Computed values

We ran r2SCAN on tetragonal FePd9Sn2 (#123) and found that its Fe 3d orbital occupancy per atom is 6.3, its occupied Fe 3d band center relative to the Fermi level is -4.16 eV, its Pd 4d orbital occupancy per atom is 9.4, its occupied Pd 4d band center relative to the Fermi level is -2.79 eV, its Sn 5s orbital occupancy per atom is 1.4 and its occupied Sn 5s band center relative to the Fermi level is -7.66 eV. We ran r²SCAN+rVV10 on Si₂₇.₄Y₄.₁Al₃.₇Mg₂.₂O₅₀N₁₂.₅ glass (remark: a learned potential made the glass) and found that its average Born effective charge of Al is 2.77 e, its average Born effective charge of Mg is 2.08 e, its average Born effective charge of N is -2.15 e, its average Born effective charge of O is -1.83 e, its average Born effective charge of Si is 3.24 e and its average Born effective charge of Y is 3.61 e. We ran r²SCAN with HSE06 band edges on Li_Cd in cubic ordered Cd0.25Zn0.75Se (#215) (at the chemical potential limit most favorable to the defect) (remark: further charges may be stable) and found that its defect formation energy at mid-gap is 0.05 eV. When hexagonal TaCoAs2 (#194) is calculated with r²SCAN+rVV10, the enthalpy of formation is -0.41 eV atom⁻¹. When trigonal Ni2PdSb6 (#162) is calculated with PBEsol+SOC, the critical temperature Tc (Coulomb pseudopotential μ* = 0.10) is 0.00 K and the critical temperature Tc (Coulomb pseudopotential μ* = 0.16) is 0.00 K. We ran r2SCAN on rhombohedral Fe4Ru8Ga3Ge (#166) and found that its Fe 3d orbital occupancy per atom is 6.4, its occupied Fe 3d band center relative to the Fermi level is -3.70 eV, its Ru 4d orbital occupancy per atom is 7.5, its occupied Ru 4d band center relative to the Fermi level is -2.59 eV, its Ga 4s orbital occupancy per atom is 1.1 and its occupied Ga 4s band center relative to the Fermi level is -7.50 eV. We ran r2SCAN on ZnSe (R3m) and found that its distance to the convex hull is 0.0 meV per atom, its atomisation energy per atom is 2.85 eV atom⁻¹ and its density is 5.27 g/cm^3. In the lab, ZnSe (F-43m) shows a cohesive energy of 2.58 eV per atom. In the lab, ZnSe (zincblende, F-43m) shows a density of 5.27 g/cm³. We ran r²SCAN+rVV10 on tetragonal ordered Hg0.5Cd0.25Zn0.25S (#121) (temperature: 300) and found that its c-axis lattice thermal conductivity at 300 K from the Boltzmann transport equation with r2SCAN is 0.65 W/m-K. When holes in Ba5Si8O21 (C2/c) is calculated with r²SCAN+SOC (remark: The holes are so heavy that they may hop rather than move in bands, which the calculation assumes), the Seebeck coefficient (1e+18 cm⁻³ doping, 600 K) is 777 μV/K, the Seebeck coefficient (1e+19 cm⁻³ doping, 600 K) is 579 μV/K, the Seebeck coefficient (1e+20 cm⁻³ doping, 600 K) is 381 μV/K and the Seebeck coefficient (1e+21 cm⁻³ doping, 600 K) is 190 μV/K. We ran r2SCAN on Y2Pd5Au (Pbam) and found that its partial DOS of Y 4d states at EF per eV and Y atom is 0.24, its partial DOS of Pd 4d states at EF per eV and Pd atom is 0.037 and its partial DOS of Au 5d states at EF per eV and Au atom is 0.015. We ran HSE06 on La2Er2In2O (I4/mmm) and found that its spin polarization around the Fermi energy is -11.13 % and its maximum local spin moment is 2.999 Bohr magnetons. We ran HSE06 on orthorhombic CaO3 (#41) and found that its calculated Eg (direct) is 4.68 eV. When trigonal Rb2PtF6 (rubidium hexafluoroplatinate(IV)) (#164) (at a temperature of 300 K) is calculated with r2SCAN, the κL along a is 1.0 W/m-K, the lattice thermal conductivity κl in the b direction is 1.0 W/m-K and the κph ∥ c is 0.86 W/m-K. We ran EAM (force field) on orthorhombic TiCu2 (#63) (uniaxially strained by +0.75% along [001]) (remark: doubtful: it relaxed to a cell whose proportions differ from the given one's by over 8%) and found that its volume per atom is 13.9 Å^3/atom. When KYSSe (R3m) is calculated with HISS, the Debye temperature ΘD from the average sound velocity is 306.2 K. We ran r²SCAN+rVV10 with HSE06 band edges on AuSn(10-11) on a Cu2CdSiTe4(001) substrate (remark: this method failed a lab check: a barrier's change between two metals on one substrate) and found that its electron barrier height is 0.31 eV and its hole barrier height is 0.83 eV. When Ca8AuSn2 (C2/m) is calculated with r2SCAN, the maximum ρλ over the transport axes is 66.6 ×10⁻¹⁶ Ω m² and the spin polarization of the current is 35 %. We ran r²SCAN+U on delta-manganese orthogermanate and found that its distance to the convex hull is 17 meV per atom and its density is 5.66 g/cm^3. When it is measured, the density is 5.69 g/cm³ (high-pressure form, orthorhombic, X-ray density, X-ray diffraction). When tetragonal Ba3AlS5 (#140) is calculated with r²SCAN+rVV10, the μ_0M_s is 0.047 T and the electron spin polarisation at εF is -84 %. When Ge2TeSe (Pm) (at 300 K) is calculated with r²SCAN+rVV10, the lattice component of thermal conductivity (κl) is 2.7 W/m-K, the lattice thermal conductivity κl in the absence of isotopic disorder is 2.7 W/m-K, the phonon thermal conductivity κph in grains of size 100 nm is 2.3 W/m-K, the lattice thermal diffusivity αL is 1.7 mm²/s, the volumetric heat capacity at constant volume is 1.58 MJ/(m³ K) and the mode-heat-capacity-weighted average anharmonic linewidth as a percentage of frequency is 2.3. In the lab, Ge2TeSe (alloy, R3m) shows a thermal conductivity of 1 W/(m K) (300 K, less the electrons' part). When orthorhombic ordered Sr0.5Ca0.5SnO3 (#26) (at a temperature of 600 K) is calculated with r2SCAN, the phonon thermal conductivity in the a direction inside one 100 nm grain is 2.3 W/m-K, the κL along b in a single 100 nm grain is 2.3 W/m-K and the single-grain lattice thermal conductivity κl (c axis, 100 nm grain) is 2.4 W/m-K. When cubic NaFeO2 (sodium ferrite) (#198) is calculated with HSE06, the calculated electronic band gap is 3.89 eV. We ran r2SCAN on triclinic SrMo2O7 (#2) and found that its volume per atom is 14.1 Å^3/atom. We ran r2SCAN on tetragonal Ti2NbZn3 (#123) and found that its lightness (L*) is 76, its a* value is 1, its CIELAB b* is -3 and its C* is 3.